## tetragonal ScCaSe₂ (P4/mmm)
DFT-r2SCAN results
a-axis lattice constant: 4.014 angstrom
c-axis length: 5.676 angstrom

## Ba2SeH2 (P-3m1)
DFT-r2SCAN results
a-axis lattice constant: 4.593 angstrom
c-axis length: 7.518 angstrom

## Tl3CuNb2Se12 (P21/c)
MS2 results
a-axis lattice constant: 9.702 angstrom
length of lattice vector b: 13.475 angstrom
c-axis length: 16.920 angstrom
angle between the a and c axes: 118.57 °

## orthorhombic InAuCuPd (Pmmm)
DFT-r2SCAN results
a-axis lattice constant: 3.869 angstrom
length of lattice vector b: 3.971 angstrom
c-axis length: 4.183 angstrom
theoretical density: 12.45 g/cm3
avg. NN distance r_NN: 2.772 angstrom
shortest Pd–neighbor distance in the first coordination shell: 2.772 angstrom

## tetragonal CdZnAg₂Au₄ (I4/mmm), +3% uniaxial deformation along [110]
DFT-r2SCAN results
remark: doubtful: two programs disagree under PBEsol
a-axis lattice constant: 4.260 angstrom
c-axis length: 15.31 angstrom

## trigonal PbRbSbCl₆ (P312), 1 GPa
DFT-r2SCAN results
a-axis lattice constant: 7.251 angstrom
c-axis length: 6.537 angstrom
theoretical density: 3.499 g/cm3
avg. NN distance r_NN: 2.747 angstrom
shortest Sb–neighbor distance in the first coordination shell: 2.662 angstrom
longest center-to-vertex distance in the Sb coordination polyhedron: 2.662 angstrom

## orthorhombic Al₃GaSb₄ (Pmm2), Te(Sb) defect (next to 3 Al and 1 Ga), 1/16 substitution
DFT-r2SCAN results
a-axis lattice constant: 4.379 angstrom
length of lattice vector b: 8.754 angstrom
c-axis length: 6.172 angstrom
mean distance between the dopant and its 4 nearest neighbours: 2.770 angstrom
volumetric strain based on volume per atom: 0.883 %

## trigonal Bi₂Cs₃I₆Cl₃ (P-3m1)
r²SCAN+D3 results
a-axis lattice constant: 8.267 angstrom
c-axis length: 9.988 angstrom
experiment: a = 8.244, c = 10.034 Å (trigonal layered <111> halide perovskite, 300 K, synchrotron powder XRD refinement)

## monoclinic GaZn₅Ca₆ (C2/m), Al(Zn) defect (site 2 of 3), 1/15 substitution
DFT-r2SCAN results
a-axis lattice constant: 5.133 angstrom
length of lattice vector b: 15.42 angstrom
c-axis length: 7.401 angstrom
mean distance between the dopant and its 8 nearest neighbours: 3.201 angstrom
volumetric strain based on volume per atom: 0.281 %

## rhombohedral SnMnTl₄F₁₂ (R-3m), 2 GPa
DFT-PBEsol results
a-axis lattice constant: 5.886 angstrom
c-axis length: 28.77 angstrom
theoretical density: 7.037 g/cm3
avg. NN distance r_NN: 2.122 angstrom
shortest F–neighbor distance in the first coordination shell: 1.819 angstrom
longest center-to-vertex distance in the F coordination polyhedron: 1.977 angstrom

## Pb3CdSeTe3 (Cm)
DFT-HSE06 results
a-axis lattice constant: 14.77 angstrom
length of lattice vector b: 4.429 angstrom
c-axis length: 7.922 angstrom
theoretical density: 7.738 g/cm3
avg. NN distance r_NN: 2.993 angstrom
conventional-cell β: 98.09 °

## monoclinic C₆H₄BrNO (P2₁/c)
HSE06+D3 results
a-axis lattice constant: 15.06 angstrom
length of lattice vector b: 6.241 angstrom
c-axis length: 6.934 angstrom
theoretical density: 1.909 g/cm3
avg. NN distance r_NN: 1.212 angstrom
conventional-cell β: 96.91 °
experiment: a = 15.06 Å (290 K, X-ray diffraction, on the paper's own axes)

## trigonal AlPSiS (P3m1)
HSE06+D3 results
a-axis lattice constant: 3.538 angstrom
c-axis length: 7.944 angstrom
theoretical density: 2.277 g/cm3
avg. NN distance r_NN: 2.279 angstrom

## tetragonal Ba₄GeP (P4/mmm)
DFT-r2SCAN results
a-axis lattice constant: 5.558 angstrom
c-axis length: 7.837 angstrom

## N2S3O2 (C2/c), at 4 GPa
r²SCAN+D3(BJ) results
a-axis lattice constant: 15.64 angstrom
length of lattice vector b: 4.290 angstrom
c-axis length: 5.956 angstrom
theoretical density: 2.620 g/cm3
avg. NN distance r_NN: 1.513 angstrom
shortest S–neighbor distance in the first coordination shell: 1.471 angstrom
experiment: N2S3O2 (C2/c): a = 16.329, b = 4.518 Å (X-ray structure determination, on the paper's own axes)

## trigonal Zn₅MgS₄Se₂ (P3m1), Cl(Se) defect (next to 3 Mg and 1 Zn), 1/6 substitution
DFT-r2SCAN results
a-axis lattice constant: 3.909 angstrom
c-axis length: 19.39 angstrom
mean distance between the dopant and its 4 nearest neighbours: 2.665 angstrom
volumetric strain based on volume per atom: 1.493 %